PET-OMat-S (machine-learned potential) run on monoclinic CaF6Mn [C2/m] finished: average volume per atom = 16.4 A^3/atom
r2SCAN run on NaMoO3F [P21/m] finished: average volume per atom = 13.4 A^3/atom
r2SCAN run on LaFeSn [P4/nmm] finished: average volume per atom = 25.5 A^3/atom
PBEsol run on monoclinic Al4Cu2Ti3 [C2/m] finished: average volume per atom = 14.8 A^3/atom
r2SCAN run on rhombohedral C3Fe6N2 [R-3m], at a pressure of 6 GPa finished: average volume per atom = 8.9 A^3/atom
rVV10 run on monoclinic ordered Hf0.5Ti0.5Se3 [Pm] finished: average volume per atom = 23.1 A^3/atom
r2SCAN+rVV10 run on tetragonal AsEu2OSbSr2 [I4mm] finished: average volume per atom = 27.8 A^3/atom
r2SCAN run on orthorhombic KO6W2 [Cmmm] finished: average volume per atom = 14.4 A^3/atom
SCAN run on orthorhombic Na2O3Si [Cmc21] finished: average volume per atom = 12.5 A^3/atom; vs measured: volume = 12.58 Å³/atom (diffraction)
PBEsol run on tetragonal InMg8 [I4/mmm] finished: average volume per atom = 22.4 A^3/atom
r2SCAN run on orthorhombic CaLaPt2Zn4 [Amm2] finished: average volume per atom = 19.5 A^3/atom
r2SCAN run on tetragonal Ir12Mn3V [P4/mmm] finished: average volume per atom = 13.9 A^3/atom
PBEsol run on orthorhombic O3SnSr [Cmcm] finished: average volume per atom = 13.2 A^3/atom; vs measured: O3SnSr (Pnma): volume = 13.13 Å³/atom (diffraction)
r2SCAN run on Ti2Pd2Ag2InAl [P-4m2] finished: average volume per atom = 16.4 A^3/atom
r2SCAN run on tetragonal Ru4ZnZr3 [P4/mmm] finished: average volume per atom = 16.3 A^3/atom
r2SCAN run on monoclinic Al4Mn [Cm] finished: average volume per atom = 14.7 A^3/atom